DFT results

1. AuPb2Sn2 (Aea2, orthorhombic), (100) face, t_film = 13.9 Å: GGA-PBEsol calculated band-gap energy 0.00 eV
2. zinc-blende CdSe (F-43m): revPBE+D3(BJ) calculated band-gap energy 0.83 eV; vs experiment: band gap 1.7 eV (sphalerite, 300 K, direct)
3. B3 beryllium telluride: LDA calculated band-gap energy 1.74 eV; vs experiment: band gap 2.8 eV (zinc blende, 300 K, indirect, optical reflection)
4. PbHfO3 (lead hafnate) (I4/m, tetragonal): GGA-PBE calculated band-gap energy 2.46 eV; vs experiment: PbHfO3 (perovskite, Pbam): band gap 3.4 eV (optical measurement)